First-principles data

Pu3Al [P4mm], +1.2% biaxial strain in the (001) plane by DFT-PBEsol → lattice parameter a 4.616 Å, c-axis length 3.678 Å, ρ 16.09 g/cm3, average nearest-neighbor distance 2.639 Å, shortest Al–neighbor distance in the first coordination shell 2.915 Å, maximum distance from Al to its first-shell neighbors 3.339 Å; vs experimental value: unstrained Pu3Al (phase not stated): density = 13.459 g/cm³ (X-ray density)
K2PdS2 [Cmc21] by DFT-r2SCAN → volume per atom 24.9 Å³ per atom
InAu₂La₂ [P4/mbm] by DFT-r2SCAN → 5d orbital population per La atom (occupied states) 2.2, normalized first moment of the occupied La 5d projected density of states about EF -2.49 eV, 4f orbital population per La atom (occupied states) 0.2, normalized first moment of the occupied La 4f projected density of states about EF -2.10 eV, 5d orbital population per Au atom (occupied states) 9.5, normalized first moment of the occupied Au 5d projected density of states about EF -5.06 eV
MgPd (110) (Pm3̄m)/Cu (110) (Fm3̄m), lattice match 2 by r2SCAN+rVV10 → work of interfacial separation 2.81 J/m2, minimum distance across the interface d_min 2.55 Å, work function of MgPd minus that of Cu -0.328 eV
InCa [Pm3̄m] by DFT-r2SCAN → Drude plasma energy ħΩ_p 6.50 eV, Fermi-surface rms average of vF 10.4 ×10⁵ m/s, resistivity–mean free path product (ρλ) 12.3 ×10⁻¹⁶ Ω m²
green phase CuHo₂BaO₅ by r2SCAN+U → average net Bader charge per Ba atom 1.54 e, average net Bader charge per Ho atom 2.15 e, average net Bader charge per Cu atom 1.07 e, average net Bader charge per O atom -1.38 e
NpRb₂S₄ [I4/mmm] by r2SCAN+rVV10 → magnetization M 0.00 Bohr magnetons per atom
Al₇Ag₅Sr [Imm2] by DFT-r2SCAN → width of the photon-energy range with hyperbolic dispersion 0.00 eV, mean interband ε″ (800–2500 nm) 46
Sc2IrZn16 [R3m] by DFT-r2SCAN → width of the photon-energy range with hyperbolic dispersion 0.00 eV, mean interband ε″ (800–2500 nm) 56
MoTa₄HfAs₆ [P3m1] by DFT-r2SCAN → magnetization M 0.00 Bohr magnetons per atom
ordered Sn₀.₄Ge₀.₆ [C2/c], Pb atom occupying a Sn lattice site (next to 4 Ge), 1 in 12 by DFT-r2SCAN → electronic DOS in a window of about ±0.4 eV centered on the Fermi energy 0.085 states/eV per atom
CuPt₂Rh [I4/mmm] by DFT-r2SCAN → Vzz at the Rh nucleus 1.67 ×10²¹ V/m², rhodium electric field gradient (EFG) asymmetry parameter 0.00, Vzz at the Cu nucleus 1.36 ×10²¹ V/m², copper electric field gradient (EFG) asymmetry parameter 0.00, modulus of the copper nuclear quadrupole coupling e²Qq/h 7.25 MHz, Cu NQR frequency ν_NQR (highest line) 3.63 MHz
barium manganate(V) [R3̄m] by DFT-r2SCAN → volume per atom 15.6 Å³ per atom; vs experimental value: volume = 15.53 Å³/atom (295 K, diffraction)
wurtzite InN [P63mc] by DFT-HSE06 → assured HSE06 hole DOS effective mass 2.01 m₀
Al₂RuTi [F4̄3m] by PBEsol+DMFT → max. long-lived d moment (PM state) 0.077 μB, largest instantaneous d-shell magnetic moment 1.615 μB
GaIr₂Sr₂Ge [P4mm] by DFT-PBEsol → minimum optical phonon frequency ω_min at the Γ point (imaginary modes negative) 98.28 cm-1
Sb2S3 [P-1] by r2SCAN+D3(BJ) → heat of formation -0.35 eV atom⁻¹; vs experimental value: Sb2S3 (amorphous, orange): formation enthalpy = -36 kcal/mol (298 K)
Ir₂SrBa₃O₉ [P3̄m1] by DFT-HSE06 → calculated Eg (one spin channel) 3.67 eV
magnesium selenide [P4₂/mnm], -0.8% biaxial strain in the (100) plane by DFT-r2SCAN → minimum optical phonon frequency ω_min at the Γ point (imaginary modes negative) 27.93 cm-1, average high-frequency dielectric constant 4.072, n∞ (orientational average) 2.018; vs experimental value: unstrained MgSe (rock salt, Fm-3m): refractive index = 2.44 (at 589 nm); unstrained MgSe (rock-salt, Fm-3m): electronic permittivity = 5.95
Rb2MnNp2S6 [C2/m] by r2SCAN+rVV10 → VB1–VB2 splitting in the spin channel of the VBM 0.11 eV
Sn₃TeSe₃ [P2₁/m] by r2SCAN+rVV10 → normalized first moment of the occupied Te 5p projected density of states about EF -3.01 eV, 4p orbital population per Se atom (occupied states) 4.5, normalized first moment of the occupied Se 4p projected density of states about EF -2.92 eV
glaserite-type V₂YK₃O₈ by DFT-r2SCAN → nearest-neighbour V–O distance 1.64 Å, nearest-neighbour Y–O distance 2.24 Å, nearest-neighbour K–O distance 2.55 Å
Ga₄NP₂Sb [P4̄m2] by HSE03 (remark: without LO-TO splitting) → highest phonon wavenumber at q = 0 (without LO–TO splitting) 446 cm-1
Li₈Ag [I4/mmm] by BEEF-vdW → volume per atom 18.3 Å³ per atom
Al₄Ni₂LaCa [Amm2] by DFT-r2SCAN → wavelength at the reflectance minimum 620 nm, reflectivity at the dip 48 %
stannite copper cadmium tin selenide [I4̄2m] by DFT-r2SCAN → absorptive part of the interband relative permittivity at 3 eV 4.6, absorptive part of the interband relative permittivity at 5 eV 6.3
Nb2VMo8 [P1] by DFT-r2SCAN → Drude plasma energy ħΩ_p 6.68 eV, Fermi-surface rms average of vF 7.33 ×10⁵ m/s, resistivity–mean free path product (ρλ) 8.57 ×10⁻¹⁶ Ω m², minimum plasma energy ħω_p 6.19 eV, maximum plasma frequency 7.20 eV, resistivity scaling figure of merit ρλ for the best axis 7.27 ×10⁻¹⁶ Ω m²
SnSr₂O₂Se₂ [C2/m] by DFT-HSE06 → calculated Eg (direct) 2.87 eV, calculated band gap including spin-orbit coupling 2.72 eV, calculated min. direct gap (incl. SOC) 2.86 eV
normal spinel manganese gallate, at 300 K by r2SCAN+U → upper cut-off frequency enclosing 50% of the integrated spectral thermal conductivity κ(ω) 61 cm-1, upper cut-off frequency enclosing 90% of the integrated spectral thermal conductivity κ(ω) 189 cm-1
Sn₂Ga₂In [P4/mbm] by DFT-r2SCAN → 5s orbital population per In atom (occupied states) 1.4, normalized first moment of the occupied In 5s projected density of states about EF -4.41 eV, 5p orbital population per In atom (occupied states) 1.6, normalized first moment of the occupied In 5p projected density of states about EF -3.28 eV, 4s orbital population per Ga atom (occupied states) 1.4, normalized first moment of the occupied Ga 4s projected density of states about EF -5.16 eV
LaHIBr [R3m] by r2SCAN+rVV10 → layer thickness d (between outermost atomic centres) 4.13 Å, strain ε of the layer when freed from the bulk 0.0 %, centre-to-centre layer separation in the crystal 7.39 Å, minimum interlayer atom–atom distance 4.06 Å
Sn₄Rh₂Pr [Pnma], (100) face by RPBE → Ead of H using RPBE -0.02 eV, RPBE Ead(CO) -0.984 eV, ΔE_H* − ΔE_CO* from RPBE 0.96 eV